DFT results

monoclinic WNbO5 (space group C2/c) by GW (G0W0 from r²SCAN) -> renormalisation factor Z at the valence-band maximum 0.73, Z factor at the conduction band edge 0.75
La6FeTe2 (space group P-62m) by r²SCAN+rVV10 -> ρλ along the worst axis 60.3 ×10⁻¹⁶ Ω m²
hexagonal molybdenum disulfide (0001)/orthorhombic calcium chloride (100) interface by r²SCAN+rVV10 with HSE06 band edges -> ΔE_v (film relative to the substrate) 3.08 eV, ΔE_c (film relative to the substrate) -2.52 eV
orthorhombic FeZnCu4Ge2S8 (space group Amm2) by r²SCAN -> magnetic moment per atom 0.00 μB per atom
cubic PbPd2Li (space group Fm-3m) by r²SCAN -> unscreened Drude plasma frequency ħω_p 6.91 eV, ħω of the lowest plasmon 6.97 eV, plasmonic quality factor −ε_1/ε_2 at 633 nm 1.2, absorptance averaged over the solar spectrum in the opaque limit 30 %, luminous transmittance T_lum for a 10 nm thin film 54 %, average interband ε₂ between 800 and 2500 nm 18
BaSn0.75Ti0.25O3/SrSnO3 on LaInO3(001) by a dielectric-dependent hybrid + spin-orbit coupling -> ΔE_v (first layer relative to the second layer) 0.260 eV, computed band gap of the first layer 4.179 eV, computed band gap of the second layer 3.935 eV
tetragonal Be4Pd3Co2 (space group I4/mmm), double counting: fixed, bands: r2scan, kelvin: 600 by r²SCAN+DMFT at 600 K with a fixed double counting -> magnetic-ion share of the DMFT DOS at the gap edge where that share is smaller (0 if gapless or if a wide band sets the gap) 0.00 %
tetragonal Al8As7Sb (space group I-42m) by GW (G0W0 from r²SCAN) -> computed direct gap E_g,dir 2.090 eV
beta-Zn2V2O7 (space group C2/m) by HSE06 (remark: doubtful: the cells may differ in a second way, such as a distortion that only some of them made, so their differences needn't come from the stated change) -> electron band mass 1.31 mₑ
trigonal Ag3Pt2Sc4 (space group P-3m1) by r²SCAN -> mean Sc Bader volume 11.4 Å³, mean Pt Bader volume 28.9 Å³, mean Ag Bader volume 22.1 Å³
L12 TiIr3 (space group Pm-3m), +2% biaxial strain in the (111) plane, other dimensions held by r²SCAN -> near-Fermi-level density of states (DOS, window half-width ≈ 0.2 eV) 0.698 states/eV per atom, average band velocity magnitude at E_F 4.637 10⁵ m/s, strain energy per atom 26.82 meV/atom, avg. in-plane stress (+ = tension) 14.17 GPa
CaS2 (space group I4/mcm) by r²SCAN -> electron band mass 0.62 mₑ
ZrRh4Zn2Al (space group P4/mmm) by r²SCAN -> plasma frequency 4.03 eV, rms electron group velocity at E_F 5.99 ×10⁵ m/s, electrical resistivity times electron MFP 20.3 ×10⁻¹⁶ Ω m², ω_p,min 3.91 eV, max. plasma freq. 4.27 eV, ρλ along the most favorable axis 18.8 ×10⁻¹⁶ Ω m²
Hg2SnSiAs4 (space group I-4), +2% biaxial strain in the (001) plane by Hartree-Fock+SOC -> strain energy per atom 6.460 meV/atom, avg. in-plane stress (+ = tension) 1.918 GPa
hexagonal FeMnAs (space group P-62m) by r²SCAN -> magnetic moment per atom 0.00 μB per atom
La2Hf2O5S2 (space group I4/mmm), temperature: 300, mass of: O, mass: 128.0 by Boltzmann equation in r²SCAN, with O's mass set to 128 -> share of κ_lat due to interband phonon tunnelling at 300 K (r2SCAN, Boltzmann equation, mass substitution on one element) 3.63 %, r2SCAN BTE 4ph share of heat-carrying phonon scattering at T = 300 K with mass substitution on one element 10.5 %, mean free path Λ_50 at which the normalized cumulative κ_lat reaches 0.5 (r²SCAN BTE, one element's mass modified, T = 300 K) 34.6 nm, lattice thermal conductivity along the a axis at 300 K from the Boltzmann transport equation in r2SCAN with the atomic mass of one element changed 7.65 W m⁻¹ K⁻¹, κ_L along b at 300 K (r2SCAN, phonon BTE, modified mass for one element) 7.65 W m⁻¹ K⁻¹, c-axis lattice thermal conductivity at 300 K from the Boltzmann transport equation in r2SCAN with the atomic mass of one element altered 2.94 W m⁻¹ K⁻¹
orthorhombic ZnCaO2 (space group Pna21), Li(Ca), growth conditions most conducive to defect formation by r²SCAN with HSE06 band edges (remark: further charges may be stable) -> formation energy at the VBM for charge state +1 1.36 eV, formation energy at the VBM for charge state 0 0.98 eV, formation energy at the VBM for charge state -1 1.97 eV
tetragonal Zn5Ag4 (space group I4/mmm) by r²SCAN -> reflection dip wavelength λ_dip 420 nm, reflectance at the dip 68 %
Ta3Ti on amorphous SiO2 by r²SCAN with HSE06 band edges (remark: a learned potential made the glass; doubtful) -> p-type SBH 5.29 eV
c-boron nitride, based on the r2SCAN crystal structure by r²SCAN with independent particles and G0W0's gap, at 589 nm -> RI 2.01, birefringence 0.000; vs expt.: refractive index 2.117 (zincblende, nominally at 540-590 nm); BN (hexagonal layered (hBN), P63/mmc): size of the birefringence 0.9 (single crystal, at 250 nm, optically negative, imaging spectroscopic ellipsometry)
tetragonal trizinc dinitride (space group I4/mmm) by MACE-MPA-0 (machine-learned potential) -> second-order elastic constant C44 20.80 GPa, Poisson's ratio (Voigt–Reuss–Hill average) 0.387, polycrystalline longitudinal sound velocity 5.334 km s⁻¹, transverse sound velocity v_t of the polycrystalline aggregate 2.287 km s⁻¹, Debye temperature from elastic constants 336.3 K
orthorhombic Li3NaK4S2Se2 (space group Fmm2) by PBEsol -> bulk modulus B_0 27 GPa
monoclinic PdCa2P2 (space group C2/m) by HSE06 -> computed E_gap 0.00 eV
W4MoAl (space group P4/mmm) by HISS -> lowest zone-center optical phonon frequency (negative if imaginary) 77.65 cm-1